First-principles data

formula; symmetry; case; experimental value; method; remark; result
CS2Sc3; No. 71; -; -; r²SCAN; -; "energy above hull 36 meV/atom; cohesive energy 6.01 eV/atom; states at Fermi level 0.28 per eV per atom; unenhanced Sommerfeld coefficient 3.96 mJ/(mol K²); density 3.63 g/cm³"
RuB; P63/mmc; -; -; PBEsol; -; entropy at 298.15 K 34.50 J/(mol K)
AuCu intermetallic; No. 187; -; AuCu (phase not stated): standard entropy = 19.1 cal/(mol K) (298.15 K); PBEsol; -; entropy at 298.15 K 84.56 J/(mol K)
Nd3Au3Bi4 intermetallic; No. 220; -; -; r2SCAN+rVV10; -; "vibrational entropy (50 K) 95 J/(mol K); vibrational entropy (100 K) 224 J/(mol K); vibrational entropy (200 K) 384 J/(mol K); vibrational entropy (298 K) 481 J/(mol K); vibrational entropy (600 K) 654 J/(mol K); vibrational entropy (1000 K) 781 J/(mol K)"
ReFeNi intermetallic; No. 156; -; -; PBEsol+DMFT; not the ground state; electronic heat capacity coefficient γ 12.786 mJ/(mol K²)
SrPd3Zn2 intermetallic; No. 191; -; -; r²SCAN; -; "energy above hull 0.0 meV/atom; cohesive energy 3.52 eV/atom; states at Fermi level 0.27 per eV per atom; unenhanced Sommerfeld coefficient 3.90 mJ/(mol K²); density 8.16 g/cm³"
BaMgPt intermetallic; No. 62; -; -; r²SCAN; -; "energy above hull 29 meV/atom; cohesive energy 3.87 eV/atom; states at Fermi level 0.33 per eV per atom; unenhanced Sommerfeld coefficient 2.34 mJ/(mol K²); density 7.37 g/cm³; formation energy with spin-orbit coupling -0.687 eV/atom"
actinium manganese oxide (AcMn2O6); No. 162; -; -; r2SCAN+U; -; "energy above hull 50 meV/atom; states at Fermi level 0.48 per eV per atom; unenhanced Sommerfeld coefficient 10.08 mJ/(mol K²); density 6.29 g/cm³; formation energy with spin-orbit coupling -2.317 eV/atom"
ScPd2Sb; Fm-3m; -; -; r²SCAN; -; "energy above hull 105 meV/atom; cohesive energy 4.54 eV/atom; states at Fermi level 0.32 per eV per atom; unenhanced Sommerfeld coefficient 3.04 mJ/(mol K²); density 8.90 g/cm³; formation energy with spin-orbit coupling -0.841 eV/atom"
V2Ni9Pd intermetallic; No. 123; -; -; r²SCAN; -; "energy above hull 34 meV/atom; cohesive energy 4.73 eV/atom; states at Fermi level 0.50 per eV per atom; unenhanced Sommerfeld coefficient 14.0 mJ/(mol K²); density 9.18 g/cm³"
MgWNi6 intermetallic; No. 123; -; -; r²SCAN; -; "energy above hull 6 meV/atom; cohesive energy 4.79 eV/atom; states at Fermi level 0.17 per eV per atom; unenhanced Sommerfeld coefficient 3.20 mJ/(mol K²); density 10.01 g/cm³; formation energy with spin-orbit coupling -0.092 eV/atom"
SrMgPdGe2; I-4m2; -; -; r²SCAN; -; "energy above hull 14 meV/atom; cohesive energy 3.71 eV/atom; states at Fermi level 0.30 per eV per atom; unenhanced Sommerfeld coefficient 3.55 mJ/(mol K²); density 5.81 g/cm³"
LaZnGe; P-6m2; -; -; r²SCAN; -; "energy above hull 12 meV/atom; cohesive energy 3.88 eV/atom; states at Fermi level 0.56 per eV per atom; unenhanced Sommerfeld coefficient 3.93 mJ/(mol K²); density 6.60 g/cm³"
full-Heusler Ni2SnTi; -; -; Sommerfeld coefficient = 6.88 mJ/(mol K²) (Heusler); PBEsol+DMFT; -; electronic heat capacity coefficient γ 6.876 mJ/(mol K²)
La2AlSi2; Pbam; -; -; r²SCAN; -; "energy above hull 98 meV/atom; cohesive energy 4.83 eV/atom; states at Fermi level 0.39 per eV per atom; unenhanced Sommerfeld coefficient 4.60 mJ/(mol K²); density 4.96 g/cm³"
AsB3PSb; No. 156; -; -; PET-OMAD-S (machine-learned potential); -; entropy at 298.15 K 98.28 J/(mol K)
barium strontium bismuth oxide (Ba2SrBiO6); No. 14; -; -; r²SCAN; -; "vibrational entropy (50 K) 38 J/(mol K); vibrational entropy (100 K) 108 J/(mol K); vibrational entropy (200 K) 223 J/(mol K); vibrational entropy (298 K) 305 J/(mol K); vibrational entropy (600 K) 467 J/(mol K); vibrational entropy (1000 K) 592 J/(mol K)"
BaSrZn intermetallic; No. 123; -; -; r²SCAN; -; "energy above hull 7 meV/atom; cohesive energy 1.90 eV/atom; states at Fermi level 0.73 per eV per atom; unenhanced Sommerfeld coefficient 5.19 mJ/(mol K²); density 3.95 g/cm³"
ScHf2Co9 intermetallic; No. 166; -; -; r²SCAN; -; "energy above hull 44 meV/atom; cohesive energy 5.13 eV/atom; states at Fermi level 0.98 per eV per atom; unenhanced Sommerfeld coefficient 27.7 mJ/(mol K²); density 9.79 g/cm³; formation energy with spin-orbit coupling -0.194 eV/atom"
cerium ruthenium hydride (CeRuH5); No. 71; -; -; r²SCAN; -; "energy above hull 48 meV/atom; cohesive energy 3.58 eV/atom; states at Fermi level 0.48 per eV per atom; unenhanced Sommerfeld coefficient 7.98 mJ/(mol K²); density 6.40 g/cm³"
S9TeVW4; No. 160; -; -; PBEsol+DMFT; -; electronic heat capacity coefficient γ 11.94 mJ/(mol K²)
lutetium manganese arsenide (Lu6MnAs2); No. 189; fixed Sc6MnAs2 cell; -; PBEsol+DMFT; -; electronic heat capacity coefficient γ 14.931 mJ/(mol K²)
matlockite (ClFPb); -; -; -; r2SCAN, harmonic, at constant volume; -; harmonic heat capacity at 298 K by r2SCAN 71.4 J/(mol K)
La2CoGaO6; Pmma; -; -; r2SCAN+rVV10, harmonic, at constant volume; -; harmonic heat capacity at 298 K by r2SCAN 197 J/(mol K)
Al3AsGaSb3; No. 6; -; -; r²SCAN; -; "lowest optical phonon at the zone centre (negative if imaginary) 51.87 cm⁻¹; mean linear thermal expansion coefficient at 300 K 5.409 10⁻⁶/K; mean Grüneisen parameter at 300 K 0.697; heat capacity at constant pressure at 300 K 183.36 J/(mol K); entropy at 298.15 K 256.64 J/(mol K)"
F11I2Sb2; No. 5; -; F11I2Sb2 (phase not stated): density = 3.92 g/cm³ (X-ray density, single crystal X-ray diffraction); r2SCAN+rVV10; -; "energy above hull 6 meV/atom; cohesive energy 3.33 eV/atom; states at Fermi level 0.18 per eV per atom; unenhanced Sommerfeld coefficient 6.3 mJ/(mol K²); density 4.56 g/cm³; formation energy with spin-orbit coupling -2.118 eV/atom"
AuSn2; I4/mcm; -; AuSn2 (Pbca): density = 10.168 g/cm³ (296.9 K, specific gravity of alloy at this composition), formation enthalpy = -42.5 kJ/mol (by solution calorimetry); r²SCAN; -; "energy above hull 139 meV/atom; cohesive energy 3.27 eV/atom; states at Fermi level 0.35 per eV per atom; unenhanced Sommerfeld coefficient 2.49 mJ/(mol K²); density 10.04 g/cm³; formation energy with spin-orbit coupling 0.049 eV/atom"
ZrNbCo2 intermetallic; No. 11; -; -; r²SCAN; -; "energy above hull 77 meV/atom; cohesive energy 5.54 eV/atom; states at Fermi level 0.69 per eV per atom; unenhanced Sommerfeld coefficient 6.44 mJ/(mol K²); density 8.18 g/cm³"
VPd6Ga intermetallic; No. 123; -; -; r²SCAN; -; "energy above hull 1 meV/atom; cohesive energy 4.41 eV/atom; states at Fermi level 0.60 per eV per atom; unenhanced Sommerfeld coefficient 11.20 mJ/(mol K²); density 10.8 g/cm³"
vanadium zirconium tin selenide (VZrSnSe6); No. 146; -; -; PBEsol+DMFT; -; electronic heat capacity coefficient γ 12.591 mJ/(mol K²)
AsGePd3; No. 26; -; -; r²SCAN; -; "energy above hull 106 meV/atom; cohesive energy 4.16 eV/atom; states at Fermi level 0.36 per eV per atom; unenhanced Sommerfeld coefficient 4.30 mJ/(mol K²); density 8.76 g/cm³"
La4RhGa12 intermetallic; No. 229; -; -; r²SCAN; -; "energy above hull 97 meV/atom; cohesive energy 3.88 eV/atom; states at Fermi level 0.37 per eV per atom; unenhanced Sommerfeld coefficient 14.8 mJ/(mol K²); density 7.10 g/cm³"